crystal & symmetry & system & functional & result & observed \\
\hline
Ca-Ru-Ga compound CaRuGa & P4/nmm, tetragonal & - & r2SCAN meta-GGA & interband ε$_{2}$ at 0.5 eV 6.5; interband ε$_{2}$ at 0.75 eV 6.1; interband ε$_{2}$ at 1 eV 7.0; interband ε$_{2}$ at 1.25 eV 10; interband ε$_{2}$ at 1.5 eV 13; interband ε$_{2}$ at 2 eV 14 & - \\
YWFe11 & Imm2 & - & r2SCAN meta-GGA & V/N 13.3 Å^3/atom & - \\
K$_{2}$LiIrH$_{6}$ (potassium lithium iridium hydride) & P$\bar{3}$m1, trigonal & - & r2SCAN shifted to the HSE06 gap + spin-orbit coupling & refractive index perpendicular to the c axis at 589 nm 1.76; refractive index n$_{c}$ at 589 nm 1.81 & - \\
SrMoSbO$_{6}$ & P$\bar{3}$1c, trigonal & T/K = 300 & r2SCAN+U & κ$_{L}$,a 3.5 W/m-K; lattice thermal conductivity along [010] 3.5 W/m-K; lattice thermal conductivity κ$_{l}$ in the c direction 2.1 W/m-K & - \\
NbNiSi2 & P4/nmm & - & r2SCAN meta-GGA & bulk elastic modulus 184 GPa & - \\
La3Au8Al3 & C2/m & - & r2SCAN meta-GGA & Fermi-level DOS projected onto La 5d orbitals (per eV per La atom) 0.86; Fermi-level DOS projected onto La 4f orbitals (per eV per La atom) 0.094; Fermi-level DOS projected onto Au 5d orbitals (per eV per Au atom) 0.085; Fermi-level DOS projected onto Al 3p orbitals (per eV per Al atom) 0.53 & - \\
RbBiIn$_{2}$I$_{6}$ (rubidium bismuth indium iodide) & R3, rhombohedral & - & MACE-MPA-0 (machine-learned potential) & min. optical phonon freq. at Γ (imag. as negative) 19.07 cm⁻¹ & - \\
Cs$_{3}$CoCl$_{5}$ (cesium cobalt chloride) & I4/mcm, tetragonal & neutral Li interstitial, 36-site supercell & HSE06 hybrid DFT & calculated electronic gap between occupied and empty levels 0.661 eV; net spin magnetic moment per cell 11 Bohr magnetons; highest spin moment of any atom 2.656 Bohr magnetons & - \\
Ba$_{2}$AmMoO$_{6}$ (barium americium molybdenum oxide) & C2/m, monoclinic & - & HSE06 hybrid DFT & calculated energy band gap 1.19 eV & - \\
MnV4Se8 & F-43m & - & r2SCAN meta-GGA & G-modulus 31.3 GPa; Young modulus 80.2 GPa; Poisson's ratio 0.28; crystallographic density D$_{x}$ 5.36 g/cm³; hydrostatic bulk modulus 61.3 GPa; A$_{U}$ 0.20 & - \\
La-Ni-Ga compound LaNi$_{2}$Ga$_{2}$ & I4/mmm, tetragonal & - & r2SCAN meta-GGA & 450 nm reflectance 48 %; 550 nm reflectance 44 %; 633 nm reflectance 51 %; 650 nm reflectance 53 % & - \\
BeZn$_{4}$SeTe$_{4}$ & Imm2, orthorhombic & - & DFT (PBEsol) & min. optical phonon freq. at Γ (imag. as negative) 45.37 cm⁻¹; average electronic part of the relative permittivity 8.504; n$_{∞}$ (orientational average) 2.916 & - \\
BaSr3Mn2Ti2O12 & P-4m2 & - & r2SCAN meta-GGA & V/N 11.6 Å^3/atom & - \\
AlSb (aluminum antimonide) & P6$_{3}$/mmc, hexagonal & +1% isotropic strain within the (0001) plane & rMS-RPBEl & density of states within about 0.2 eV of the Fermi energy 0.357 states/eV per atom; mean carrier speed at the Fermi energy 8.429 10⁵ m/s; avg. in-plane stress (+ = tension) 0.604 GPa & - \\
wurtzite MgTe & P6$_{3}$mc, hexagonal & H interstitial & r2SCAN+rVV10 with HSE06 band edges & charge-state transition level (+1/-1) referenced to the VBM 1.51 eV; charge-state transition level (+1/-1) under the CBM 1.86 eV & - \\
Hf-Mn compound HfMn$_{2}$ & P6$_{3}$/mmc, hexagonal & - & r2SCAN meta-GGA & formation energy per atom -0.19 eV/atom & formation enthalpy -61 kJ/mol (by direct synthesis calorimetry) \\